DFT results

Ba2ZnF6 in I4/mmm, #139 by a hybrid's calculation of manganese's light (HSE06 ΔSCF on r2SCAN+U's structure, scaled to measurement) => photon energy of Mn(II) emission 1.98 eV